Calculated properties

We ran r²SCAN on Sc2NiZn3 (space group R-3m) and found that its states at the Fermi level per eV per atom of its element (Sc 3d) is 0.98, its states at the Fermi level per eV per atom of its element (Ni 3d) is 0.57 and its states at the Fermi level per eV per atom of its element (Zn 3d) is 0.016.

We ran r2SCAN+U on Ba3Fe2GaO9 (space group P-3m1) and found that its mean Bader basin volume (Ba) is 19.8 Å³, its mean Bader basin volume (Fe) is 7.0 Å³, its mean Bader basin volume (Ga) is 7.2 Å³ and its mean Bader basin volume (O) is 11.8 Å³.

We ran HSE12s on In substituting for Mg in MgRh2 (space group Fd-3m) (1 in 8) and found that its density of states within about 0.4 eV of the Fermi level is 0.543 states/eV per atom.

When V2RuB2 (space group P4/mbm) is calculated with r²SCAN, the energy of formation is -0.67 eV per atom.

When MnN (space group I4/mmm, No. 139) is calculated with PBEsol+DMFT, the largest lasting moment of a d shell in the paramagnet is 3.287 μB and the largest instantaneous moment of a d shell is 3.540 μB.

We ran r²SCAN on LaSiY (space group I4/mmm, No. 139) and found that its field gradient Vzz (Si) is -0.85 ×10²¹ V/m² and its field gradient's asymmetry (Si) is 0.00.

When LiNaS5U2 (space group I4/m, No. 87) is calculated with r²SCAN, the mean electron mass is 10.00 electron masses.

We ran r2SCAN+rVV10 on C16H6CoN10 (space group P21/c, No. 14) and found that its electron mass within layers is 19 m_e, its electron density of states mass is 9.7 m_e, its effective density of conduction states at 300 K is 7.5e+20 per cm³, its distance to the next conduction band of its spin is 1.33 eV, its hole mass is 2.4 m_e and its hole mass within layers is 1.6 m_e.

When Ac8BaIr4 (space group C2/m, No. 12) is calculated with r²SCAN, the volume is 40.0 Å³ per atom.

We ran PET-MAD-S 1.6 (machine-learned potential) on Cu2LaP2 (space group I4/mmm, No. 139) and found that its bulk modulus is 88 GPa.

We ran MS0 on In2N4ScY (space group I-4m2, No. 119) (+4.5% biaxial strain in the (001) plane) and found that its volume is 13.7 Å³ per atom.

When Sc2S3 (space group Pnma) is calculated with HSE06, the calculated least direct gap is 2.63 eV and the calculated band gap with spin-orbit coupling is 2.35 eV. In experiments on Sc2S3 (Fddd), the band gap is 2.8 eV and the band gap is 2.53 eV (powder, diffuse reflection spectroscopy).

When CMgSbSc2 (space group P4/mmm, No. 123) is calculated with r²SCAN, the interband ε2 (3 eV) is 15 and the interband ε2 (5 eV) is 7.7.

When Cu5O13TlV3 (space group P-1, No. 2) is calculated with r²SCAN, the volume is 12.1 Å³ per atom. When Cu5O13TlV3 (P-1) is measured, the volume is 12.24 Å³/atom (diffraction).

When Sn on In's site next to a vacancy of Zn in InGaZnO4 (space group P2/m) (an ordered alloy) is calculated with HSE06 (remark: the host may rearrange around Sn_In–v_Zn(+1); Sn_In–v_Zn can rearrange into a lower defect), the net spin moment (charge +1) is 0 μB.

When Nb14S5 (space group Pnma, No. 62) is calculated with r²SCAN, the states at the Fermi level per eV per atom of its element (Nb 4d) is 0.60 and the states at the Fermi level per eV per atom of its element (S 3p) is 0.066.

When AsCaIr4Sb9Sn2 (space group P1, No. 1) is calculated with r2SCAN+rVV10, the density is 9.24 g/cm³ and the cohesive energy is 4.45 eV/atom.

We ran r²SCAN on NiPtTaZn (space group F-43m, No. 216) and found that its mean Bader charge (Ta) is 1.52 e, its mean Bader charge (Ni) is -0.39 e, its mean Bader charge (Pt) is -1.47 e and its mean Bader charge (Zn) is 0.33 e.

We ran OFR2 on CPbV3 (space group Cmcm, No. 63) (at 8 GPa) and found that its volume is 13.4 Å³ per atom.

We ran r²SCAN on Sc2MgGe2 (space group P4/mbm) and found that its phonon-limited resistivity at 300 K along the best direction in r2SCAN, with any correction for spin-orbit coupling is 22.24 μΩ cm.

We ran r2SCAN+rVV10 on AsI2Y2 (space group P-3m1, No. 164) and found that its volume is 31.6 Å³ per atom.

When Hg5Te6Zn (space group P31m, No. 157) is calculated with MACE-MPA-0+D3(BJ) (machine-learned potential), the volume is 34.0 Å³ per atom.

We ran r²SCAN on the Ta/AlAs (110) contact and found that its interface energy is 0.81 J/m².

We ran r2SCAN+U on BaCoO6Te (space group P312, No. 149) and found that its bulk modulus is 104 GPa.